DFT results

With PBEsol, we obtain for MgZn2-type ZrOs$_{2}$ a lowest zone-centre optic mode frequency (negative when imaginary) of 60.25 cm^-1, a linear CTE α$_{avg}$ (300 K) of 6.279 ×10⁻⁶ K⁻¹, a mean Gruneisen parameter ⟨γ⟩ (300 K) of 2.201, a C$_{p}$ at room temperature of 74.61 J/(mol K) and a S at 298.15 K of 113.16 J/(mol K). Calculations on Hg2Ge in Fm-3m with PBEsol yield a lowest zone-centre optic mode frequency (negative when imaginary) of 66.16 cm^-1, a linear CTE α$_{avg}$ (300 K) of 23.01 ×10⁻⁶ K⁻¹, a mean Gruneisen parameter ⟨γ⟩ (300 K) of 2.170, a C$_{p}$ at room temperature of 78.09 J/(mol K) and a S at 298.15 K of 177.27 J/(mol K). With PBEsol, quasi-harmonic to first order, at constant pressure, we obtain for Ho$_{2}$BeO$_{3}$(CO$_{3}$) in R32, no. 155 a PBEsol specific heat at constant pressure at room temperature of 169 J/(mol K). Calculations on SrAg$_{2}$Si$_{2}$ in I4/mmm, no. 139 with PBEsol yield a lowest zone-centre optic mode frequency (negative when imaginary) of 90.66 cm^-1, a linear CTE α$_{avg}$ (300 K) of 14.92 ×10⁻⁶ K⁻¹, a mean Gruneisen parameter ⟨γ⟩ (300 K) of 1.870, a C$_{p}$ at room temperature of 120.60 J/(mol K) and a S at 298.15 K of 175.00 J/(mol K). Calculations on Ba3Al3Si2GeH3 in R3 with PET-OMAD-S (machine-learned potential) yield a linear CTE α$_{avg}$ (300 K) of 13.91 ×10⁻⁶ K⁻¹, a mean Gruneisen parameter ⟨γ⟩ (300 K) of 1.255, a C$_{p}$ at room temperature of 227.6 J/(mol K) and a S at 298.15 K of 307.7 J/(mol K). With PBEsol, we obtain for perovskite KZnF$_{3}$ a lowest zone-centre optic mode frequency (negative when imaginary) of 120.3 cm^-1, a linear CTE α$_{avg}$ (300 K) of 14.52 ×10⁻⁶ K⁻¹, a mean Gruneisen parameter ⟨γ⟩ (300 K) of 1.254, a C$_{p}$ at room temperature of 114.80 J/(mol K) and a S at 298.15 K of 151.15 J/(mol K). Experiment gives it a linear thermal expansion coefficient of 15 10⁻⁶/K (295 K, X-ray diffraction). Calculations on B1 RbCl with PBEsol yield a linear CTE α$_{avg}$ (300 K) of 37.78 ×10⁻⁶ K⁻¹, a mean Gruneisen parameter ⟨γ⟩ (300 K) of 1.617, a C$_{p}$ at room temperature of 51.70 J/(mol K) and a S at 298.15 K of 95.28 J/(mol K). Experimentally, it has a linear thermal expansion coefficient of 36 10⁻⁶/K (NaCl type), a Grüneisen parameter of 1.57 (NaCl structure, 298 K, thermal expansion data), a heat capacity of 52.41 J/(mol K) (298 K) and a standard entropy of 95.9 J/(mol K) (B1, 298.15 K). Calculations on RhIrAs in F$\bar{4}$3m, no. 216 with a learned potential, quasi-harmonic to first order, at constant pressure, on a structure that the potential relaxed and DFT didn't yield a heat capacity at constant pressure at 300 K by a learned potential of 70.8 J/(mol K). With PBE, we obtain for rock-salt CsBr a linear CTE α$_{avg}$ (300 K) of 44.12 ×10⁻⁶ K⁻¹, a mean Gruneisen parameter ⟨γ⟩ (300 K) of 1.685, a C$_{p}$ at room temperature of 52.90 J/(mol K) and a S at 298.15 K of 120.72 J/(mol K). As measured, CsBr (CsCl structure, Pm-3m) has a linear thermal expansion coefficient of 46.5 10⁻⁶/K (283 K, dilatometer) and a Grüneisen parameter of 1.93 (298 K, thermal expansion data). As measured, CsBr (Pm-3m) has a heat capacity of 51.76 J/(mol K) (298 K) and a standard entropy of 113.05 J/(mol K) (298 K). With r2SCAN, quasi-harmonic to first order, at constant pressure, with the electrons' part, if any, we obtain for Li2NdIn in Fm-3m a heat capacity at constant pressure at room temperature (r2SCAN) of 93.2 J/(mol K). Calculations on Zr2NbB6 in R-3m with PBEsol yield a linear CTE α$_{avg}$ (300 K) of 4.903 ×10⁻⁶ K⁻¹, a mean Gruneisen parameter ⟨γ⟩ (300 K) of 1.427, a C$_{p}$ at room temperature of 145.62 J/(mol K) and a S at 298.15 K of 107.82 J/(mol K). Calculations on Ga3AlAs4 in R3m with PBEsol yield a S at 298.15 K of 251.84 J/(mol K). Calculations on Li$_{2}$WO$_{4}$·H$_{2}$O in P2$_{1}$, no. 4 with a learned potential, harmonic, on a structure that the potential relaxed and DFT didn't yield an upper-to-lower edge frequency ratio of the lowest phonon band gap (machine-learning potential, 1 if no gap) of 1.02, a MLIP zero-point energy E$_{ZPE}$ of 123.1 meV/atom and a vibrational entropy at 298 K by a learned potential of 181 J/(mol K). Calculations on rock-salt BaS with PBEsol yield a linear CTE α$_{avg}$ (300 K) of 12.91 ×10⁻⁶ K⁻¹, a mean Gruneisen parameter ⟨γ⟩ (300 K) of 1.438, a C$_{p}$ at room temperature of 48.88 J/(mol K) and a S at 298.15 K of 78.98 J/(mol K). As measured, BaS (Fm-3m) has a linear thermal expansion coefficient of 12 10⁻⁶/K (cubic, 298 to 1273 K), a heat capacity of 49.4 J/(mol K) (298.15 K) and a standard entropy of 78.2 J/(mol K) (cubic, 298 K). Calculations on Mg$_{3}$ScB$_{8}$ in P6/mmm, no. 191 with PET-OMAD-S (machine-learned potential) yield a linear CTE α$_{avg}$ (300 K) of 6.157 ×10⁻⁶ K⁻¹, a mean Gruneisen parameter ⟨γ⟩ (300 K) of 1.057, a C$_{p}$ at room temperature of 194.2 J/(mol K) and a S at 298.15 K of 136.8 J/(mol K). With PET-OMAD-S (machine-learned potential), we obtain for minrecordite (CaZnC$_{2}$O$_{6}$) a lowest zone-centre optic mode frequency (negative when imaginary) of 121.6 cm^-1, a linear CTE α$_{avg}$ (300 K) of 7.295 ×10⁻⁶ K⁻¹, a mean Gruneisen parameter ⟨γ⟩ (300 K) of 0.805, a C$_{p}$ at room temperature of 161.4 J/(mol K) and a S at 298.15 K of 177.8 J/(mol K). With r2SCAN with the coupling to phonons, we obtain for AuGa2 in Fm-3m a r2SCAN Sommerfeld coefficient of 3.21 mJ/(mol K²). Experimentally, it has a Sommerfeld coefficient of 2.7 mJ/(mol K²) (CaF2 type, low-temperature calorimetry). Calculations on ScCo2Si2 in I4/mmm (element: Sc) with r2SCAN+rVV10, harmonic yield a r2SCAN ratio of the top to the bottom of the first phonon gap (1 if gapless) of 1.3, a zero-point energy (r2SCAN) of 53.3 meV/atom, a r2SCAN phonon entropy S$_{ph}$(298 K) of 106.0 J/(mol K), an average vibrational frequency of Sc (r2SCAN) of 189 cm^-1, a ⟨F⟩_Sc (r²SCAN) of 99 N/m and an RMS displacement of Sc along one axis at 0 K (r2SCAN) of 0.0455 Å. Calculations on LaEuHf3N5 in R3m with PBEsol, quasi-harmonic to first order, at constant pressure, with the electrons' part, if any yield a PBEsol specific heat at constant pressure at room temperature of 209 J/(mol K). With PET-OMAD-S (machine-learned potential), we obtain for InBr in Cmcm a lowest zone-centre optic mode frequency (negative when imaginary) of 21.94 cm^-1, a linear CTE α$_{avg}$ (300 K) of 45.03 ×10⁻⁶ K⁻¹, a mean Gruneisen parameter ⟨γ⟩ (300 K) of 2.115, a C$_{p}$ at room temperature of 53.70 J/(mol K) and a S at 298.15 K of 113.96 J/(mol K). Experiment gives it a heat capacity of 51 J/(mol K) (298 K) and a standard entropy of 113 J/(mol K) (298 K). Calculations on Ca$_{4}$Pd$_{7}$Ge$_{6}$ in Im$\bar{3}$m, no. 229 (element: Pd) with PBEsol, harmonic, at constant volume yield a PBEsol harmonic phonon heat capacity C$_{V}$ at 298 K of 403 J/(mol K). With PBEsol, we obtain for L10 TiAl (at p = 2 GPa) a lowest zone-centre optic mode frequency (negative when imaginary) of 277.9 cm^-1, a linear CTE α$_{avg}$ (300 K) of 8.561 ×10⁻⁶ K⁻¹, a mean Gruneisen parameter ⟨γ⟩ (300 K) of 1.357, a C$_{p}$ at room temperature of 45.80 J/(mol K) and a S at 298.15 K of 47.26 J/(mol K). When TiAl (δ) at ambient pressure is measured, the standard entropy is 52.3 J/(mol K) (298 K). When TiAl (γ, P4/mmm) at ambient pressure is measured, the linear thermal expansion coefficient is 11 10⁻⁶/K (polycrystal, 300 K). Calculations on LuRhGe in P$\bar{6}$2m, no. 189 with PBEsol, harmonic yield an ω$_{upper}$/ω$_{lower}$ for the first phonon band gap (PBEsol, 1 if none) of 1.07, an E$_{ZPE}$ from PBEsol phonons of 27.5 meV/atom, a vibrational entropy at 298 K (PBEsol) of 108.9 J/(mol K) and a PBEsol harmonic phonon heat capacity C$_{V}$ at 298 K of 71.4 J/(mol K). Calculations on Li2ZnIn2S5 in P-1 (element: Zn) with PET-MAD, harmonic (on a structure that the potential relaxed and DFT didn't) yield an upper-to-lower edge frequency ratio of the lowest phonon band gap (machine-learning potential, 1 if no gap) of 1, a MLIP zero-point energy E$_{ZPE}$ of 33.3 meV/atom, a vibrational entropy at 298 K by a learned potential of 325 J/(mol K), a harmonic phonon heat capacity at 298 K calculated with a machine-learned potential of 232 J/(mol K) and a centroid of the Zn partial VDOS from a machine-learned force field (MLFF) of 96 cm^-1. With PBEsol, we obtain for ordered Sr$_{0.75}$Ca$_{0.25}$ in Pm$\bar{3}$m, no. 221 a linear CTE α$_{avg}$ (300 K) of 21.25 ×10⁻⁶ K⁻¹, a mean Gruneisen parameter ⟨γ⟩ (300 K) of 0.995, a C$_{p}$ at room temperature of 25.97 J/(mol K) and a S at 298.15 K of 51.35 J/(mol K). With PBEsol, quasi-harmonic to first order, at constant pressure, with the electrons' part, if any, we obtain for HfZr$_{5}$ in P$\bar{6}$2m, no. 189 a PBEsol specific heat at constant pressure at room temperature of 150.0 J/(mol K). Calculations on CaZn$_{2}$P$_{2}$ in P$\bar{3}$m1, no. 164 (temperature: 300) with self-consistent phonons (a learned potential corrected by r2SCAN, on DFT's structure as the potential relaxed it when warm) yield a vibrational entropy at 300 K by SCPH in a potential corrected to r2SCAN of 149.5 J/(mol K) and an onset temperature of phonon stability (SCPH, ML potential corrected to r²SCAN) of 0.0 K. Calculations on Cs$_{4}$KLiFe$_{2}$F$_{12}$ in R$\bar{3}$m, no. 166 (element: Fe) with PET-OMat, harmonic (on a structure that the potential relaxed and DFT didn't) yield an upper-to-lower edge frequency ratio of the lowest phonon band gap (machine-learning potential, 1 if no gap) of 1.09, a MLIP zero-point energy E$_{ZPE}$ of 37.2 meV/atom, a vibrational entropy at 298 K by a learned potential of 698 J/(mol K), a harmonic phonon heat capacity at 298 K calculated with a machine-learned potential of 448 J/(mol K), a centroid of the Fe partial VDOS from a machine-learned force field (MLFF) of 270 cm^-1 and an rms displacement of Fe along one axis at 298 K from a machine-learned potential of 0.110 Å. Calculations on cubic perovskite CsCaCl$_{3}$ in Pm$\bar{3}$m, no. 221 (temperature: 300) with self-consistent phonons (a learned potential corrected by PBEsol, on DFT's structure as the potential relaxed it when warm) yield a vibrational free energy at room temperature (SCPH, PBEsol-corrected ML potential) of -60.0 meV/atom, a SCPH phonon entropy at room temperature using a machine-learned potential corrected to PBEsol of 220.5 J/(mol K) and an onset temperature of dynamic stability by SCPH using a PBEsol-corrected machine-learning potential of 90 K. With r2SCAN, harmonic, at constant volume, we obtain for RbBaBi in Pnma, no. 62 (element: Ba) a harmonic vibrational heat capacity at 298 K calculated with r2SCAN of 74.1 J/(mol K). Calculations on Ca$_{2}$Pd$_{2}$Cd in Immm, no. 71 (element: Cd) with r2SCAN, harmonic, at constant volume yield a harmonic vibrational heat capacity at 298 K calculated with r2SCAN of 120.5 J/(mol K). Calculations on HfAlB$_{4}$ in Pmmm, no. 47 with PET-OMAD-S (machine-learned potential) yield a linear CTE α$_{avg}$ (300 K) of 7.412 ×10⁻⁶ K⁻¹, a mean Gruneisen parameter ⟨γ⟩ (300 K) of 1.625, a C$_{p}$ at room temperature of 98.34 J/(mol K) and a S at 298.15 K of 83.82 J/(mol K).